First-principles data

DFT-HSE06 run on potassium yttrium indium sulfide (K₃Y₂InS₆) in No. 12 finished: theoretical least direct gap = 3.20 eV, theoretical band gap with spin-orbit coupling = 2.96 eV
vdW-DF2 run on intermetallic TiMoCu in No. 129 finished: formation energy = -0.16 eV/atom
DFT-r2SCAN run on Ag5BiO4 in P21/c finished: electron density of states mass = 6.5 m_e, effective density of conduction states at 300 K = 4.2e+20 per cm³, distance to the next conduction band = 0.00 eV, hole mass = 2.4 m_e, hole density of states mass = 4.2 m_e, effective density of valence states at 300 K = 2.1e+20 per cm³
r2SCAN+rVV10 run on Cr₂Te₂IBr in No. 25 finished: exfoliation energy = 16.7 meV/Å², exfoliation energy = 58 meV/atom, layer states at Fermi level = 0.17 per eV per atom, layer band overlap = 0.34 eV, layer step in vacuum level = 0.35 eV
DFT-PBEsol run on intermetallic MnPd₆Al in No. 123, neutral Al on the Mn site, supercell of 32 atoms finished: density of states within about 0.4 eV of the Fermi level = 0.786 states/eV per atom, spin polarisation near the Fermi level = 9.10 %, net spin moment of the cell = 11.61 μB, largest spin moment on one atom = 3.772 μB
r2SCAN with HSE06 band edges run on Ba2CaC6O6N6 in R-3, F on O's site, in equilibrium with the phases into which the crystal would decompose (remark: further charges may be stable) finished: formation energy with Fermi level at valence band top (charge +1) = -0.59 eV, formation energy with Fermi level at valence band top (charge 0) = 3.11 eV, formation energy with Fermi level at valence band top (charge -1) = 6.68 eV
DFT-r2SCAN run on PdGa2Sn in P21/m finished: absorption of a small sphere in water (400 to 700 nm) = 9.6 μm²/μm³, absorption of a small sphere in water (700 to 1350 nm) = 2.7 μm²/μm³
r2SCAN-L run on yttrium aluminum gallium silicide (Y₄AlGaSi₄) in No. 12 finished: volume = 20.2 Å³/atom
r2SCAN+rVV10 run on CrPS₄ in No. 2, 600 K finished: lattice thermal conductivity within one 100 nm grain (a) = 6.8 W/(m K), lattice thermal conductivity within one 100 nm grain (b) = 0.59 W/(m K), lattice thermal conductivity within one 100 nm grain (c) = 0.74 W/(m K)
r2SCAN+U run on cadmium plutonium oxide (CdPu₄O₁₂) in No. 12 finished: magnetic moment = 0.59 μB/atom
r2SCAN+rVV10 run on CO₂ in No. 136 finished: electrons per atom (filled shells, C 2p) = 1.7, band centre from the valence band top (filled shells, C 2p) = -4.30 eV, electrons per atom (filled shells, O 2p) = 4.5, band centre from the valence band top (filled shells, O 2p) = -2.83 eV
r2SCAN+rVV10 run on sodium nickel oxide (NaNiO₂) in No. 59, (100) slab, 11.2 Å thick finished: magnetic moment = 0.35 μB/atom
PET-OMat-S (machine-learned potential) run on yttrium silver oxide (Y₃AgO) in No. 127 finished: volume = 21.5 Å³/atom
DFT-HSE06 run on palladium scandium sulfide (Pd₃ScS₄) in No. 223 finished: theoretical band gap = 0.00 eV
r2SCAN+rVV10 run on C in No. 194 finished: interband ε2 (3 eV) = 5.2, interband ε2 (5 eV) = 3.5
r2SCAN+U+rVV10 run on CuIBr in P21/c finished: unscreened plasma energy of free electrons = 3.02 eV, least unscreened plasma energy over polarisations = 0.56 eV, lowest plasmon = 3.60 eV, width of clear window above plasmon = 1.57 eV, plasmonic quality −ε1/ε2 at 633 nm = 0.47, sunlight absorbed by an opaque piece = 65 %
r2SCAN+U run on Ni(SeO₃)₂ in No. 14 finished: electron mass (at 13° from the normal to the ab plane) = 1.5 m_e, electron mass (along b) = 1.8 m_e, electron mass (at 13° from a) = 1.9 m_e
r2SCAN+rVV10 run on glassy 48.6ZrO₂-40.9HfO₂-10.5Ta₂O₅ (mol%) (remark: a learned potential made the glass) finished: density = 7.570 g/cm³, Young's modulus = 134.246 GPa, mean coordination of the cations = 6.435, mean bond length = 2.101 Å, formation energy = -3.557 eV/atom
r2SCAN+rVV10 run on Sn3O4 in P21/c finished: theoretical band gap = 2.08 eV [experiment: Sn3O4 (P21/c): band gap 2.61 eV (nanostructure, diffuse reflectance)]
r2SCAN+rVV10 run on CsAt2F in P4/mmm finished: mean Bader basin volume (Cs) = 37.2 Å³, mean Bader basin volume (At) = 50.2 Å³, mean Bader basin volume (F) = 15.7 Å³
DFT-r2SCAN run on lanthanum tantalum niobium nitride (LaTa₂NbN₆) in No. 14 finished: theoretical band gap = 1.70 eV
SevenNet-0 (machine-learned potential) run on BaBi₂S₃O₃ in No. 8 finished: shear modulus (Hill average) = 15.14 GPa, Young's modulus (Hill average) = 40.95 GPa, highest zone-centre vibration of the computed cell = 467.3 cm⁻¹, Poisson's ratio (Hill average) = 0.352, longitudinal speed of sound in a polycrystal = 3.462 km/s, transverse speed of sound in a polycrystal = 1.653 km/s
DFT-r2SCAN run on DyCuSb2 in P4/nmm, (001) surface, ending in half a plane of Sb over Dy finished: work function = 4.80 eV
DFT-r2SCAN run on BaAg5In7 in Imm2 finished: mean Bader basin volume (Ba) = 26.8 Å³, mean Bader basin volume (Ag) = 20.8 Å³, mean Bader basin volume (In) = 23.6 Å³